{"formula": "rocksalt SrTe", "xc": "vdW-DF3-opt2", "theoretical least direct gap [eV]": 2.38, "experiment": "smallest direct gap = 3.6 eV (optical spectroscopy)"}
{"formula": "Rh2SrAs2", "sg": "P4/nmm", "xc": "DFT (r2SCAN)", "unscreened plasma energy of free electrons [eV]": 4.12, "least unscreened plasma energy over polarisations [eV]": 2.59, "lowest plasmon [eV]": 16.77, "plasmonic quality −ε1/ε2 at 633 nm": 0.34, "sunlight absorbed by an opaque piece [%]": 43, "daylight through a 10 nm film [%]": 39}
{"formula": "IrMg5", "sg": "C2/m", "xc": "DFT (r2SCAN)", "elastic constant (C11) [GPa]": 85.0, "elastic constant (C12) [GPa]": 36.2, "elastic constant (C13) [GPa]": 21.7, "elastic constant (C22) [GPa]": 127, "elastic constant (C23) [GPa]": 45.0, "elastic constant (C33) [GPa]": 77.1}
{"formula": "SnAuGeAs", "sg": "R3m", "xc": "r2SCAN+rVV10", "reflectance (450 nm) [%]": 39, "reflectance (550 nm) [%]": 45, "reflectance (633 nm) [%]": 43, "reflectance (650 nm) [%]": 43}
{"formula": "AlSr3O4F", "sg": "I4/mcm", "xc": "DFT (r2SCAN)", "lattice thermal conductivity in its best direction at 300 K by the Boltzmann equation in r2SCAN [W/(m K)]": 1.94}
{"formula": "Sn3Ge", "sg": "P-4m2", "case": "119Sn Mössbauer effect", "xc": "DFT (r2SCAN)", "mean isomer shift against CaSnO3 or SnO2 [mm/s]": 1.97}
{"formula": "Sr2GeSe4 (100) (Ama2) on molybdenum trioxide (100) (Pnma)", "xc": "r2SCAN+rVV10 with HSE06 band edges", "valence offset (film less substrate) [eV]": 2.49, "conduction offset (film less substrate) [eV]": 1.92}
{"formula": "Mg3KCs4F12", "sg": "Im-3m", "xc": "DFT (r2SCAN)", "permittivity at 633 nm (ε1)": 1.9, "permittivity at 633 nm (ε2)": 0.03}
{"formula": "Sr2NF", "sg": "Fd-3m", "case": "N on F's site", "xc": "r2SCAN with HSE06 band edges", "remark": "further charges may be stable", "emission width at 300 K (electron capture at charge -1) [eV]": 0.43}
{"formula": "wurtzite-derived Mg2SbN3", "case": "T = 600 K", "xc": "DFT (r2SCAN)", "lattice thermal conductivity [W/(m K)]": 18, "isotopically pure lattice thermal conductivity [W/(m K)]": 19, "lattice thermal conductivity in 100 nm grains [W/(m K)]": 9.4, "lattice thermal diffusivity [mm²/s]": 6.6, "isochoric heat capacity [MJ/(m³ K)]": 2.80, "heat capacity weighted anharmonic linewidth percent of frequency": 1.2}
{"formula": "GaZr2C", "sg": "R-3m", "xc": "DFT (r2SCAN)", "plasma energy (a) [eV]": 4.8, "plasma energy (c) [eV]": 2.8}
{"formula": "ZrSrSi2O7", "sg": "P21/c", "xc": "DFT (r2SCAN)", "distance to the next valence band [eV]": 0.00}
{"formula": "AuF3", "sg": "R-3c", "xc": "hybrid DFT (HSE06)", "theoretical band gap [eV]": 1.56}
{"formula": "MgTl2Te2", "sg": "Ibam", "xc": "HSE06 with spin-orbit coupling", "theoretical band gap [eV]": 1.46}
{"formula": "Ta5O7", "sg": "P4/mmm", "xc": "r2SCAN+rVV10", "formation energy [eV per atom]": -2.54}
{"formula": "Sc3NaBr8", "sg": "Cmc21", "xc": "r2SCAN+rVV10", "theoretical least direct gap [eV]": 0.42}
{"formula": "Ba3Ca2Au2", "sg": "C2/m", "xc": "DFT (r2SCAN)", "theoretical band gap with spin-orbit coupling [eV]": 0.00}
{"formula": "SnInAgSe4", "sg": "I-4", "xc": "r2SCAN+rVV10", "theoretical band gap [eV]": 1.06, "experiment": "SnInAgSe4 (tetragonal): band gap = 0.94 eV"}
{"formula": "TiWO4", "sg": "P2/m", "xc": "r2SCAN+U", "density [g/cm³]": 7.41}
{"formula": "ZnBr2", "sg": "I41/acd", "case": "Br vacancy (V_Br), on the 32g position, fractional coordinates 0.01, -0.0, 0.88", "xc": "r2SCAN+rVV10 with HSE06 band edges", "emission width at 300 K (hole capture at charge -1) [eV]": 0.48}
{"formula": "tetragonal chalcocite (Cu2S)", "xc": "r2SCAN+rVV10", "mean surface energy of the equilibrium shape [J/m²]": 0.60, "share of the equilibrium shape on its main form of face [%]": 85, "flatness of the equilibrium shape": 1.03, "elongation of the equilibrium shape": 1, "sphericity of the equilibrium shape": 0.90, "formation energy of a 5 nm particle [eV per atom]": -0.133}
{"formula": "Al2ZnB28", "sg": "P1", "case": "mobile holes (h⁺)", "xc": "r2SCAN + SOC", "remark": "The undoped crystal's own electrons and holes change the coefficient by 10 μV/K or more up to 10¹⁹ per cm³ at 900 K, and the second set's often at heavier doping and lower temperature too. Those values hang on the gap, and on giving electrons and holes the same relaxation time. r2SCAN usually makes a gap too narrow. HSE06 gives these bands a gap of 1.27 eV", "Seebeck coefficient at 300 K (doping 1e+18 per cm³) [μV/K]": 576, "Seebeck coefficient at 300 K (doping 1e+19 per cm³) [μV/K]": 378, "Seebeck coefficient at 300 K (doping 1e+20 per cm³) [μV/K]": 188, "Seebeck coefficient at 300 K (doping 1e+21 per cm³) [μV/K]": 50}
{"formula": "InCo4Y4", "sg": "C2/m", "xc": "DFT (r2SCAN)", "nearest neighbours (Co–Co) [Å]": 2.21, "nearest neighbours (Co–In) [Å]": 2.72, "nearest neighbours (Y–Co) [Å]": 2.91}
{"formula": "C4OS5", "sg": "Pc", "case": "P = 8 GPa", "xc": "HSE12s", "theoretical smallest direct gap [eV]": 1.934, "hole mass (harmonic mean over directions) [m_e]": 1.113}
{"formula": "YCrO3", "sg": "Pnma", "xc": "r2SCAN+U", "bulk modulus [GPa]": 207, "experiment": "bulk modulus = 208.4 GPa (synchrotron powder diffraction to 60 GPa)"}
{"formula": "WTa2Ba4O12", "sg": "R3m", "xc": "DFT (r2SCAN)", "mean Bader basin volume (Ba) [Å³]": 21.6, "mean Bader basin volume (Ta) [Å³]": 9.2, "mean Bader basin volume (W) [Å³]": 8.9, "mean Bader basin volume (O) [Å³]": 13.2}
{"formula": "C2H7BaO8P", "sg": "P21/c", "xc": "r2SCAN+rVV10", "elastic constant (C46) [GPa]": 2.3}
{"formula": "PdCoNi4Se8", "sg": "F-43m", "xc": "DFT (r2SCAN)", "formation energy [eV per atom]": -0.35}
{"formula": "skutterudite IrP3", "case": "Si substituting for P (Si_P)", "xc": "DD-RSH-CAM", "transition level above valence band (0/-1) [eV]": 0.00, "transition level below conduction band (0/-1) [eV]": 0.51}
{"formula": "KNaIn2Br8", "sg": "I-4m2", "xc": "r2SCAN+rVV10", "mean Bader charge (K) [e]": 0.85, "mean Bader charge (Na) [e]": 0.91, "mean Bader charge (In) [e]": 1.47, "mean Bader charge (Br) [e]": -0.59}
{"formula": "CGe2Si5", "sg": "I-42m", "case": "+2.25% shear strain between [110] and [001]", "xc": "evGW0@r2SCAN", "theoretical smallest direct gap [eV]": 0.874}
{"formula": "ThSe2O6", "sg": "Pna21", "xc": "DFT (r2SCAN)", "mean Bader basin volume (Th) [Å³]": 17.4, "mean Bader basin volume (Se) [Å³]": 15.4, "mean Bader basin volume (O) [Å³]": 14.6}